With PBEsol with the coupling to phonons, we obtain for TiSb2 (space group I4/mcm) a Sommerfeld coefficient of 1.40 mJ/(mol K²).
With r²SCAN, we obtain for NiCr2Se2S2 (space group C2/m) a signed distance to the hull of all other phases (positive above) of 22 meV per atom.
Calculations on B2AsSb (space group P-4m2) (biaxially strained by +2.4% in the (001) plane) with PBEsol yield a cell volume per atom of 16 Å3/atom.
With r²SCAN+rVV10, we obtain for Ba2Bi (space group I4/mmm) a formation energy of -1.0 eV/atom.
With r²SCAN+rVV10, we obtain for Cs2CdGe4 (space group Imm2) a frequency of the lowest-lying optic mode at the zone centre of 23 1/cm and a maximum phonon frequency ω_max at Γ (with NAC) of 272 1/cm.
With PBEsol, we obtain for Ag3Ir (space group P-6m2) an in-plane ρλ product of 6.988 10⁻¹⁶ Ω m² and a ρ_0λ along c of 14.89 10⁻¹⁶ Ω m².
With HSE06@PBE, we obtain for Ga2AlP2Sb (space group I-4m2) a calculated energy gap of 1.2 eV.
Calculations on Sr2ScO2(AsO4) (space group Cmc21) with r²SCAN, of the electrons alone, at long wavelengths yield a refractive index (RI) of 1.785 and a linear birefringence of 0.105.
Calculations on TmCuP2Se6 (space group P31c) with PBE yield a formation energy of -0.5 eV/atom.
With HSE06, we obtain for Co3MnF12 (space group P-1) a cell volume per atom of 13 Å3/atom.
Calculations on BaAgP (space group P63/mmc) with r²SCAN yield a cell volume per atom of 26 Å3/atom. Experimentally, it has a volume of 25.76 Å³/atom (diffraction).
Calculations on Lu2N (space group R-3m) with r²SCAN yield a crystal density of 10.88 g/cm^3, a cohesive energy of 5.79 eV/atom and a density of states at the Fermi energy of 0.445 per eV per atom.
Calculations on NaLiZrMoO6 (space group R3) with PBEsol (remark: doubtful) yield a hole effective mass (harmonic mean over directions) of 2.731 m0.
Calculations on Sr4Pt4GeP3 (space group P-6m2) with r²SCAN yield a formation energy of -1.2 eV/atom.
With PBEsol on HSE06 bands + SOC, we obtain for zinc-blende GaP (space group F-43m) (-1.2% biaxial strain in the (001) plane) a directionally averaged electron mobility at 300 K of 362.9 cm²/Vs, a mean electron mobility in the plane of strain at 300 K of 294.3 cm²/Vs, a cross-plane electron mobility (normal to the strained plane, 300 K) of 500.2 cm²/Vs, an isotropically averaged hole mobility (T = 300 K) of 353.8 cm²/Vs, an average μ_h in the strain plane at 300 K of 367.8 cm²/Vs and an out-of-plane hole mobility at 300 K (normal to the strain plane) of 325.6 cm²/Vs. Measurements on unstrained GaP (zincblende, F-43m) find an electron mobility of 150 cm²/(V s) (300 K) and a hole mobility of 150 cm²/(V s) (300 K).
Calculations on Mg2BiI (space group R-3m) with r²SCAN+rVV10 yield a magnetic moment of 0.0 μB per atom.